Calculated properties

| compound | space group | system | measured | functional | result |
|---|---|---|---|---|---|
| trigonal SrCd₂As₂ | P3̄m1, no. 164 | - | - | DFT-PBEsol | lowest optical phonon at the zone centre (negative if imaginary) 61.62 cm⁻¹; mean linear thermal expansion coefficient at 300 K 14.65 10⁻⁶/K; thermal expansion coefficient across the c axis at 300 K 12.10 10⁻⁶/K; thermal expansion coefficient along the c axis at 300 K 19.74 10⁻⁶/K; mean Grüneisen parameter at 300 K 1.458; heat capacity at constant pressure at 300 K 123.25 J/(mol K) |
| orthorhombic TiPtSi | Pnma, no. 62 | - | - | DFT-PBEsol | lowest optical phonon at the zone centre (negative if imaginary) 78.66 cm⁻¹; mean linear thermal expansion coefficient at 300 K 7.561 10⁻⁶/K; mean Grüneisen parameter at 300 K 1.850; heat capacity at constant pressure at 300 K 67.02 J/(mol K); entropy at 298.15 K 80.07 J/(mol K) |
| B2NP | P3m1 | - | - | DFT-PBEsol | lowest optical phonon at the zone centre (negative if imaginary) 265.8 cm⁻¹; mean linear thermal expansion coefficient at 300 K 4.215 10⁻⁶/K; thermal expansion coefficient across the c axis at 300 K 5.645 10⁻⁶/K; mean Grüneisen parameter at 300 K 1.114; heat capacity at constant pressure at 300 K 53.00 J/(mol K); entropy at 298.15 K 32.564 J/(mol K) |
| orthorhombic FeAs₂ (iron diarsenide) | Pnnm, no. 58 | - | heat capacity = 74.4 J/(mol K) (löllingite, natural mineral), standard entropy = 80.1 J/(mol K) (298.15 K, evaluated compilation) | DFT-PBEsol | lowest optical phonon at the zone centre (negative if imaginary) 128.4 cm⁻¹; mean linear thermal expansion coefficient at 300 K 7.623 10⁻⁶/K; mean Grüneisen parameter at 300 K 1.428; heat capacity at constant pressure at 300 K 67.92 J/(mol K); entropy at 298.15 K 76.05 J/(mol K) |
| cubic Li₂PtGa | F4̄3m, no. 216 | - | - | DFT-PBEsol | lowest optical phonon at the zone centre (negative if imaginary) 154.8 cm⁻¹; mean linear thermal expansion coefficient at 300 K 15.63 10⁻⁶/K; mean Grüneisen parameter at 300 K 1.602; heat capacity at constant pressure at 300 K 89.76 J/(mol K); entropy at 298.15 K 113.56 J/(mol K) |
| rhombohedral PbCdSe₂ | R3̄m, no. 166 | - | - | PET-OMAD-S (machine-learned potential) | lowest optical phonon at the zone centre (negative if imaginary) 62.76 cm⁻¹; mean linear thermal expansion coefficient at 300 K 21.04 10⁻⁶/K; mean Grüneisen parameter at 300 K 2.258; heat capacity at constant pressure at 300 K 102.16 J/(mol K); entropy at 298.15 K 192.44 J/(mol K) |
| OsO2 | P42/mnm | - | linear thermal expansion coefficient = 2.1 10⁻⁶/K (rutile, in the basal plane, 298 K), heat capacity = 57.09 J/(mol K) (tetragonal, 298 K), standard entropy = 12.4 cal/(mol K) (298 K) | DFT-PBEsol | lowest optical phonon at the zone centre (negative if imaginary) 153.5 cm⁻¹; mean linear thermal expansion coefficient at 300 K 2.388 10⁻⁶/K; mean Grüneisen parameter at 300 K 0.770; heat capacity at constant pressure at 300 K 54.60 J/(mol K); entropy at 298.15 K 52.08 J/(mol K) |
| beta-potassium bismuth disulfide (KBiS2) | - | - | - | PET-OMAD-S (machine-learned potential) | lowest optical phonon at the zone centre (negative if imaginary) 73.49 cm⁻¹; mean linear thermal expansion coefficient at 300 K 21.26 10⁻⁶/K; thermal expansion coefficient across the c axis at 300 K 22.19 10⁻⁶/K; thermal expansion coefficient along the c axis at 300 K 19.39 10⁻⁶/K; mean Grüneisen parameter at 300 K 1.697; heat capacity at constant pressure at 300 K 98.56 J/(mol K) |
| LuBi2O4I | P4/mmm | - | - | DFT-PBEsol | lowest optical phonon at the zone centre (negative if imaginary) 58.59 cm⁻¹; mean linear thermal expansion coefficient at 300 K 13.60 10⁻⁶/K; mean Grüneisen parameter at 300 K 1.381; heat capacity at constant pressure at 300 K 175.44 J/(mol K); entropy at 298.15 K 236.00 J/(mol K) |
| NaMgAs | P4/nmm | - | - | DFT-PBEsol | lowest optical phonon at the zone centre (negative if imaginary) 89.48 cm⁻¹; mean linear thermal expansion coefficient at 300 K 23.25 10⁻⁶/K; thermal expansion coefficient across the c axis at 300 K 27.08 10⁻⁶/K; thermal expansion coefficient along the c axis at 300 K 15.59 10⁻⁶/K; mean Grüneisen parameter at 300 K 1.437; heat capacity at constant pressure at 300 K 72.45 J/(mol K) |
| A15 trivanadium silicide (V3Si) | Pm3̄n, no. 223 | - | linear thermal expansion coefficient = 8 10⁻⁶/K (293 to 893 K), heat capacity = 91.4 J/(mol K) (298.15 K), standard entropy = 101.46 J/(mol K) (298 K) | DFT-PBEsol | lowest optical phonon at the zone centre (negative if imaginary) 91.88 cm⁻¹; mean linear thermal expansion coefficient at 300 K 7.213 10⁻⁶/K; mean Grüneisen parameter at 300 K 1.487; heat capacity at constant pressure at 300 K 92.96 J/(mol K); entropy at 298.15 K 97.12 J/(mol K) |
| half-Heusler ScPtSb | - | - | - | PET-OMAD-S (machine-learned potential) | lowest optical phonon at the zone centre (negative if imaginary) 152.4 cm⁻¹; mean linear thermal expansion coefficient at 300 K 8.562 10⁻⁶/K; mean Grüneisen parameter at 300 K 1.544; heat capacity at constant pressure at 300 K 71.79 J/(mol K); entropy at 298.15 K 105.51 J/(mol K) |
| magnesium metagermanate ilmenite (MgGeO3) | - | at 8 GPa | MgGeO3 (R-3) at ambient pressure: linear thermal expansion coefficient = 7.77 10⁻⁶/K (333 K, X-ray powder diffraction); MgGeO3 (phase not stated) at ambient pressure: standard entropy = 70.5 J/(mol K) (298 K) | PET-OMAD-S (machine-learned potential) | lowest optical phonon at the zone centre (negative if imaginary) 203.3 cm⁻¹; mean linear thermal expansion coefficient at 300 K 6.371 10⁻⁶/K; mean Grüneisen parameter at 300 K 1.284; heat capacity at constant pressure at 300 K 87.70 J/(mol K); entropy at 298.15 K 67.55 J/(mol K) |
| AgAlTe2 | I-42d | - | - | DFT-PBEsol | lowest optical phonon at the zone centre (negative if imaginary) 32.45 cm⁻¹; mean linear thermal expansion coefficient at 300 K 5.455 10⁻⁶/K; mean Grüneisen parameter at 300 K 0.625; heat capacity at constant pressure at 300 K 94.68 J/(mol K); entropy at 298.15 K 166.32 J/(mol K) |
| cubic LiPdGa₂ | Fm3̄m, no. 225 | - | - | DFT-PBEsol | lowest optical phonon at the zone centre (negative if imaginary) 147.4 cm⁻¹; mean linear thermal expansion coefficient at 300 K 18.86 10⁻⁶/K; mean Grüneisen parameter at 300 K 2.054; heat capacity at constant pressure at 300 K 95.60 J/(mol K); entropy at 298.15 K 134.48 J/(mol K) |
| L21-TiNi₂Al | - | - | - | DFT-PBEsol | lowest optical phonon at the zone centre (negative if imaginary) 117.1 cm⁻¹; mean linear thermal expansion coefficient at 300 K 10.90 10⁻⁶/K; mean Grüneisen parameter at 300 K 1.877; heat capacity at constant pressure at 300 K 94.92 J/(mol K); entropy at 298.15 K 116.68 J/(mol K) |